Calculated properties

crystal, space group, case, functional, remark, result, experiment
PdSnS, Pca21, -, HSE06 + SOC, -, intrinsic Seebeck coefficient at 300 K -256 uV/K; intrinsic Seebeck coefficient at 600 K -125 uV/K; intrinsic Seebeck coefficient at 900 K -89 uV/K, -
K3PbMn2Cl9, P-3m1, -, DFT-HSE06, -, calculated E_g^dir 4.65 eV; calculated electronic band gap E_g with SOC included 3.93 eV, -
MgTa3Ru4, I4/mmm, -, DFT-r2SCAN, -, calculated bandgap 0.00 eV, -
Sr3Pt4Zn7, C2/m, -, DFT-r2SCAN, -, elastic shear modulus 24.4 GPa; E 65.6 GPa; Poisson's coefficient ν 0.35; calculated density 9.10 g/cm3; K 70.0 GPa; elastic anisotropy (universal index) 0.57, -
rhombohedral HgIn₄As₄Te, "R3m, No. 160", -, DFT-r2SCAN, -, frequency of the lowest Γ-point optical mode (negative values denote imaginary frequencies) 18.80 cm^-1, -
Ba2AgP, R-3m, -, vdW-DF3-opt1, -, m_h* (harmonic average over directions) 1.042 m0, -
trigonal NaIrS₂, "P3m1, No. 156", -, DFT-r2SCAN, -, m_h* (harmonic average over directions) 0.991 m0, -
cubic HfRuIrAl, "F-43m, No. 216", -, DFT-r2SCAN, -, elastic tensor component C11 413 GPa; elastic tensor component C12 139 GPa; elastic tensor component C44 127 GPa, -
trigonal In₃Al₃P₂Sb₄, "P3m1, No. 156", 6 GPa, PET-OMAD-S (machine-learned potential), -, frequency of the lowest Γ-point optical mode (negative values denote imaginary frequencies) 21.28 cm^-1, -
monoclinic ordered CuAlTe₁.₅Se₀.₅, "C2, No. 5", -, r2SCAN+rVV10, -, lattice vibrational free energy at 50 K 30 meV/atom; lattice vibrational free energy at 100 K 25 meV/atom; lattice vibrational free energy at 200 K 3 meV/atom; lattice vibrational free energy at 298 K -29 meV/atom; lattice vibrational free energy at 600 K -171 meV/atom; lattice vibrational free energy at 1000 K -419 meV/atom, -
orthorhombic CaZnGeO₄, "Cmcm, No. 63", -, DFT-r2SCAN, -, √⟨u²⟩ per Cartesian component for Ca at 0 K 0.046 Å; √⟨u²⟩ per Cartesian component for Zn at 0 K 0.045 Å; √⟨u²⟩ per Cartesian component for Ge at 0 K 0.036 Å; √⟨u²⟩ per Cartesian component for O at 0 K 0.057 Å, -
Pd(AsF6)2, P-1, (001) surface, r2SCAN+rVV10, -, surface IP 9.98 eV, -
monoclinic Co₅Al, "C2/m, No. 12", -, DFT-r2SCAN, -, ΔH_f -0.13 eV per atom, -
alpha-NbO₂, "I4₁/a, No. 88", electron transport, r2SCAN + SOC, "The undoped crystal's own electrons and holes change the coefficient by 10 μV/K or more up to 10¹⁹ per cm³ at 600 K and up to 10²⁰ at 900 K, and the second set's often at heavier doping and lower temperature too. Those values hang on the gap, and on giving electrons and holes the same relaxation time. r2SCAN usually makes a gap too narrow. HSE06 gives these bands a gap of 1.49 eV", "S (600 K, doping 1e+18 cm⁻³) -469 uV/K; S (600 K, doping 1e+19 cm⁻³) -579 uV/K; S (600 K, doping 1e+20 cm⁻³) -394 uV/K; S (600 K, doping 1e+21 cm⁻³) -199 uV/K", -
triclinic PbMgCd₂TeSSe₂, "P1, No. 1", -, DFT-PBEsol, -, volume per atom 29.1 Å³ per atom, -
Tl2MgMnBr6, P21/c, -, r2SCAN+U+rVV10, -, volume per atom 28.6 Å³ per atom, -
orthorhombic TaSe₂, "Fmm2, No. 42", +1% (010) biaxial strain, HSE06+D3(BJ), -, volume per atom 21.1 Å³ per atom, unstrained TaSe2 (P63/mmc): volume 21.75 Å³/atom (diffraction)
ZnSn0.25Ge0.75As2, I-42d, random alloy, r2SCAN+rVV10, -, mean nearest-neighbor Sn–As bond distance 2.59 Å; mean nearest-neighbor Ge–As bond distance 2.44 Å, -
monoclinic Cs₂LaBiS₄, "P2/m, No. 10", -, r2SCAN+rVV10, -, hole eff. mass (a direction) 0.35 m0; m_h* (⊥ ab plane) 1.8 m0; m_h* (∥ b) 2.2 m0, -
tetragonal Ti₃Au₂, "I4/mmm, No. 139", -, DFT-PBEsol, -, bulk elastic modulus 148 GPa, -
LiLa2Fe2Po2O12, P3, -, r2SCAN+U, -, effective hole mass parallel to the ab plane 33 m0, -
trigonal Rb₃Am(PO₄)₂, "P-3m1, No. 164", -, DFT-r2SCAN, -, volume per atom 16.9 Å³ per atom, -
Ti2Ni4Ga3, C2/m, -, DFT-r2SCAN, -, "bare Drude plasma energy 2.64 eV; minimum principal-axis bare plasma energy ħω_p,min 2.57 eV; lowest plasmon energy 15.80 eV; percentage of solar radiation absorbed by an opaque slab 48 %; VLT (10 nm film) 20 %; width of the hyperbolic frequency range 0.00 eV", -
tetragonal W₈Cr, "I4/mmm, No. 139", -, DFT-r2SCAN, -, elastic tensor component C11 542 GPa; elastic tensor component C12 198 GPa; elastic tensor component C13 198 GPa; elastic tensor component C33 541 GPa; elastic tensor component C44 145 GPa; elastic tensor component C66 148 GPa, -